Calculated properties

Nb2FeIn intermetallic (space group P4/mmm) by r2SCAN → interband ε_2 at 3 eV 23, interband ε_2 at 5 eV 13
Cu1 O1 Se1 Y1 (space group P4/nmm), substitutional magnesium on the copper site (MgCu) by r2SCAN with HSE06 band edges (remark: further charges may be stable) → charge-state transition level (+1/−1) referenced to the VBM 2.19 eV, charge-state transition level (+1/−1) under the CBM 0.24 eV
mercury zinc selenide (HgZn3Se4) (space group P-43m) by HSE06 → length of lattice vector a 5.818 Å, mass density 6.009 g/cm3, mean nearest-neighbour (NN) spacing 2.502 Å
Ba2 Br1 Sb1 (space group R-3m) by LDA → calculated min. direct gap 0.958 eV
lithium cadmium oxide (Li2Cd3O4) (space group R-3m) by r2SCAN → mass density 6.70 g/cm3, energy relative to the most stable decomposition products -1 meV/atom, cohesive energy 3.45 eV per atom
Ru7IrNi2 intermetallic (space group P3m1) by LDA → DOS near E_F (about ±0.2 eV) 0.965 states/eV per atom
ScZn2In intermetallic (space group Amm2) by r2SCAN → plasma energy 4.61 eV, root-mean-square Fermi velocity 6.77 ×10⁵ m/s, figure of merit ρ_0λ 16.3 ×10⁻¹⁶ Ω m², minimum plasma frequency 3.91 eV, max. plasma freq. 5.32 eV, product of bulk resistivity and mean free path (ρ_0λ) along the optimal axis 13.1 ×10⁻¹⁶ Ω m²
ZrPd3Au2 intermetallic (space group Cmmm) by r2SCAN → volume 17 Å^3/atom
F6 O2 Rb2 (space group P1) by r2SCAN → ΔH_f -1.2 eV per atom
Fe2PtPd intermetallic (space group P4/mmm), +0.8% biaxial strain in the (001) plane by r2SCAN → lowest optical-branch frequency at the BZ center (negative for an imaginary mode) 107.7 1/cm
spinel CdIn2O4 (space group Fd-3m) by r2SCAN+D4 → volume 14 Å^3/atom; vs observed: volume = 13.75 Å³/atom (diffraction)
H3 Rb1 Se1 (space group Pmc2_1) by r2SCAN+rVV10 → H–H nearest-neighbor distance 0.75 Å, minimum H–Se interatomic distance 1.48 Å, minimum Rb–H interatomic distance 3.10 Å